Computed values

We ran r2SCAN on FeSb (Cmcm) and found that its net magnetic moment is 0.00 μB/atom.
When TaTiWC3 (I4mm) is calculated with PBEsol, the volume is 10.4 Å³/atom.
We ran PBEsol on Ba2SrAl3Ge3H3 (R3, No. 146) and found that its bulk modulus is 51 GPa.
When Rh4Zn2TlSn (P4/mmm, No. 123) is calculated with r2SCAN, the formation energy is -0.37 eV/atom.
When PtCu2Zn (P4/mmm, No. 123) is calculated with r2SCAN, the density is 12.50 g/cm³, the energy above competing phases is -17 meV/atom, the cohesive energy is 4.07 eV/atom and the states at Fermi level is 0.19 per eV per atom.
When TaNbMo2 (Fm-3m, No. 225) (in the unit cell of TaWMo2) is calculated with PET-MAD-S 1.6 (machine-learned potential), the longitudinal speed of sound in a polycrystal is 4.862 km/s, the transverse speed of sound in a polycrystal is 2.551 km/s and the elastic Debye temperature is 335.1 K.
We ran LDA on breithauptite (NiSb) (P63/mmc, No. 194) (P = 5 GPa) (remark: doubtful) and found that its mean Fermi velocity is 6.335 10⁵ m/s.
We ran PBEsol on RhSn (P213, No. 198) and found that its phonon-limited resistivity at 300 K is 47.8 μΩ cm.
When TaMoN2 (P-6m2, No. 187) is calculated with PET-OMat-S (machine-learned potential), the lowest optical phonon at the zone centre (negative if imaginary) is 150.0 cm⁻¹.
When BaAu3Ge (P4mm) is calculated with r2SCAN, the formation energy is -0.56 eV/atom.
When Zr2CoAl3 (R-3m, No. 166) is calculated with r2SCAN, the formation energy is -0.55 eV/atom.
We ran PET-OMAD-S (machine-learned potential) on zinc-blende BeS (F-43m) (-1.5% uniaxial strain along [111]) (remark: without LO-TO splitting) and found that its highest zone-center phonon frequency is 590 cm-1.
We ran PBEsol on CaC2 (I4/mmm, No. 139) (under biaxial strain of +0.8% in the (100) plane) (remark: without LO-TO splitting) and found that its highest zone-center phonon frequency is 1869 cm-1. When unstrained CaC2 (I4/mmm) is measured, the highest zone-centre phonon is 1864 cm⁻¹ (powder, Raman at room temperature).
When a neutral missing oxygen atom (VO) in AgCdSb2O7 (Imma, No. 74) (O-rich regime) is calculated with r2SCAN, the formation energy is 1.59 eV.
When MnSi(BO3)2 (R-3, No. 148) is calculated with r²SCAN+U, the theoretical least direct gap is 5.18 eV.
We ran r2SCAN on TiTaWAl5 (P4/mmm, No. 123) and found that its formation energy is -0.25 eV/atom.
We ran r2SCAN on KNbWO6 (Ima2, No. 46) and found that its net magnetic moment is 0.00 μB/atom.
We ran r²SCAN+rVV10 on K2FeIO6 (Fm-3m, No. 225) and found that its volume is 11.9 Å³/atom.
When GaP–AlP alloy (20% AlP) doped with Be to 10^17.85 cm⁻³, grown at 850 °C, anion share 0.45 and a hydrogen partial pressure of 10^−1 bar, with a post-growth anneal at 550 °C is calculated with VASP (PBEsol), the log10 of the holes per cm³ is 17.77, the acceptor level is 0.0476 eV and the supersaturation is -0.944 eV.
When a neutral missing arsenic atom (VAs) (site 2 of 3) in Mg3As2 (P42/nmc, No. 137) (Mg-rich limit, 40-atom supercell) is calculated with PET-OMat-S (machine-learned potential), the formation energy is 1.35 eV.
When Fe3Sb (I4/mmm, No. 139) is calculated with r2SCAN, the density is 8.58 g/cm³, the cohesive energy is 4.00 eV/atom and the states at Fermi level is 0.469 per eV per atom.
We ran PBEsol on Sc3Be4B4 (I4/mmm, No. 139) and found that its density is 3.18 g/cm³ and its states at Fermi level is 0.30 per eV per atom.
We ran PBE on RbAgZn (P4/nmm, No. 129) and found that its net magnetic moment is 0.00 μB/atom.
We ran r2SCAN on Ru2PdBe2 (I4/mmm, No. 139) and found that its formation energy is -0.34 eV/atom.